Reported measurements

| composition | conventional cell volume [Å³], lab-measured |
|---|---|
| Ce(SiPd)2 (I4/mmm, 10 atoms per cell, 4.2 K, neutron powder diffraction) | 176.3 |
| NiH6C2N2O4 (C2/c, 60 atoms per cell, 293 K, diffraction) | 610.1 |